First-principles data

[DFT (r2SCAN)] clinocervantite (diantimony tetroxide), small electron polaron (remark: no self-trapped carrier was found): trapping energy E_trap = 0.00 eV
[PBEsol + SOC] ZrPtAl (P-62m): phonon energy at which the cumulative resistivity at 77 K reaches 50% of its total = 8.5 meV
[hybrid DFT (HSE06)] LuCr2Si2 (I4/mmm) (remark: without LO-TO splitting): top zone-centre optical mode = 461 cm⁻¹
[PBEsol+DMFT at 600 K with a fixed double counting] MnPd3Cu4 (Immm): spectral weight on magnetic ions normalised to the total at the poorer edge of the DMFT energy gap, assigned 0 if there is no gap or a broad band sets it = 0.00 %, DMFT average long-lived local moment per Mn atom = 4.02 μB
[r2SCAN, for the best-conducting or the mean polarisation] La2Sb2O7 (Fd-3m): first plasmon energy E_p (best-conducting or mean polarisation) = 1.12 eV
[DFT (r2SCAN)] NdU2Ni9 (R-3m): mean energy for a set of vacant lattice sites = 0.78 eV
[r2SCAN+U] CoCrO3 (R-3): atomic volume = 9.1 Å3/atom
[r2SCAN with HSE06 band edges] Ba3As2P4O16 (C2/c), Se on As's site, in the growth that favours it most (remark: further charges may be stable): defect formation energy E^f for a mid-gap Fermi level = 1.15 eV
[r2SCAN+rVV10] La8As4PS3 (R-3m): shear modulus = 45.7 GPa, Young's modulus of elasticity = 115 GPa, Poisson's ratio ν = 0.25, mass per unit volume = 5.78 g/cm³, bulk modulus of elasticity = 78.0 GPa, universal anisotropy index A^U = 1.1
[r2SCAN+U] FeSnF4 (P-1): hole effective mass along a direction 4° from [1−10] = 18 m0
[DFT (PBEsol)] TaW5 (Cmmm): lowest zone-center optical phonon frequency (negative if imaginary) = 149.3 cm⁻¹
[DFT (r2SCAN)] Mg2Zn3STe4 (R3m): electron band mass = 0.16 m0
[r2SCAN shifted to the HSE06 gap] Ag2BiAlS4 (Pmn21): theoretical onset–gap separation (E_onset − E_gap) = 0.46 eV, direct absorption edge (α = 10 μm⁻¹) = 2.93 eV, optical absorption coefficient for vertical transitions at a wavelength of 589 nm = 0.00 per μm, photovoltaic efficiency limit of a 0.5 μm film from direct optical transitions = 11.1 %
[DFT (r2SCAN)] SrMgZn10 (Pmmm): unscreened free-electron (Drude) plasma energy = 5.73 eV, smallest eigenvalue of the unscreened plasma frequency tensor = 5.18 eV, position of the lowest plasmon resonance = 11.47 eV, plasmonic quality factor −ε_1/ε_2 at 633 nm = 0.42, solar absorptance at zero transmittance = 27 %, visible light transmittance of a 10 nm film = 15 %
[DFT (r2SCAN)] Y6Au2Se (P2_1/c): electronic density of states N(E_F) with SO coupling = 0.73 per eV per atom
[DFT (r2SCAN)] Y4Ir2Cu (R-3m): hyperbolic spectral bandwidth Δ(ħω) = 0.00 eV, ⟨ε_2^inter⟩ (800–2500 nm) = 22
[r2SCAN+rVV10] Ba4BiSbO (Cmcm): shortest Ba–O bond length = 2.64 Å, shortest Ba–Sb bond length = 3.47 Å, shortest Ba–Bi bond length = 3.60 Å
[DFT (r2SCAN)] Ir2SnP (P2_1/c): elastic modulus c44 = 75.9 GPa, elastic modulus c55 = 76.4 GPa, elastic modulus c66 = 66.9 GPa, elastic modulus c15 = 9.2 GPa, elastic modulus c25 = 21.2 GPa, elastic modulus c35 = 11.9 GPa
[DFT (r2SCAN)] wurtz-stannite Ag2CdSiS4 (remark: signs depend on the cell's orientation): r33^ion = -1.45 pm/V, r23^ion = 1.04 pm/V, r51^ion = 1.10 pm/V, r42^ion = 0.76 pm/V, r13^ion = 0.82 pm/V
[DFT (r2SCAN)] D022 VNi3 (I4/mmm): bulk resistivity times mean free path along the axis where the product is largest = 12.4 ×10⁻¹⁶ Ω m²
[r2SCAN+rVV10] ZrMoSe3Te (P3m1), (0001) biaxial strain, ε = -1%: lowest zone-center optical phonon frequency (negative if imaginary) = 19.82 cm⁻¹
[DFT (r2SCAN)] Ca4AsBr5 (Cmmm): theoretical bandgap = 2.22 eV
[DFT (r2SCAN)] Bi4Ta6Nb12O13 (P4/mmm) (remark: the magnetic order is undecided): magnetic moment = 0.03 μ_B/atom
[DFT (r2SCAN)] Ba2NiReO6 (Fm-3m): saturation magnetization = 0.27 T; vs lab value: saturation moment per atom 0.1 μB
[r2SCAN+rVV10] K2ScPuTe4 (P2/m): atomic volume = 34.4 Å3/atom
[r2SCAN+rVV10] Sn (100)/β-gallia-type Al2O3 (100) interface (remark: this method failed a lab check: a work of adhesion's change between two substrates): interface separation energy = 0.350 J m⁻², work of adhesion (capped at twice the metal surface energy) = 0.354 J m⁻²; vs lab value: Sn on Al2O3: work of adhesion 0.204 J/m² (liquid metal, at metal's melting point)
[r2SCAN with HSE06 band edges] half-Heusler HfCoSb (F-43m), Te on Sb's site (remark: further charges may be stable): E(0/+1) - E_VBM = 1.44 eV, E_CBM - E(0/+1) = 0.03 eV
[r2SCAN+rVV10] Tl4Sb2S5 (Cm): formation energy from the elements = -0.38 eV per atom
[DFT (r2SCAN)] CaMg2AsP (P3m1): frequency of the strongest IR mode = 283 cm⁻¹, I_IR of the strongest band = 693 km/mol, sum of infrared (IR) band intensities = 2322 km/mol, ω_LO,max = 363 cm⁻¹
[DFT (r2SCAN)] Rb2NaScBr6 (I4/m), Te substituting for Br (2-fold site), 1 in 30: net μ_spin per cell = 1 μB, largest local magnetic moment (spin contribution) = 0.531 μB
[DFT (r2SCAN)] HfNiP (Pnma): electronic density of states N(E_F) with SO coupling = 0.44 per eV per atom, E_coh (SOC) = 5.77 eV per atom
[MACE-MPA-0 (machine-learned potential)] La6BiS12 (R-3): lowest zone-center optical phonon frequency (negative if imaginary) = -131.2 cm⁻¹